- SrWO4 (tetragonal, I41/a, Z = 4): unit-cell volume (experimental) 347.6 Å³, or 14.49 Å³ per atom
- FeCo2O4 (alloy, Fd-3m, Z = 8, powder XRD): unit-cell volume (experimental) 560 Å³, or 10.00 Å³ per atom
- ReH8I6N2 (P4/mnc, Z = 2, diffraction): unit-cell volume (experimental) 698 Å³, or 20.53 Å³ per atom
- CeCuGe (P63/mmc, Z = 2, polycrystal, powder X-ray diffraction): unit-cell volume (experimental) 127.7 Å³, or 21.28 Å³ per atom
- Er (hcp, P63/mmc, 2 atoms per cell, 293 K): unit-cell volume (experimental) 61.34 Å³, or 30.67 Å³ per atom
- S (Pbcn, 80 atoms per cell, diffraction): unit-cell volume (experimental) 2106 Å³, or 26.33 Å³ per atom
- Rb3Au3Cl8 (C2/c, Z = 4, diffraction): unit-cell volume (experimental) 1639 Å³, or 29.27 Å³ per atom
- NiIn (δ, B2, Pm-3m, Z = 1, phase stable above 760 C): unit-cell volume (experimental) 28.65 Å³, or 14.33 Å³ per atom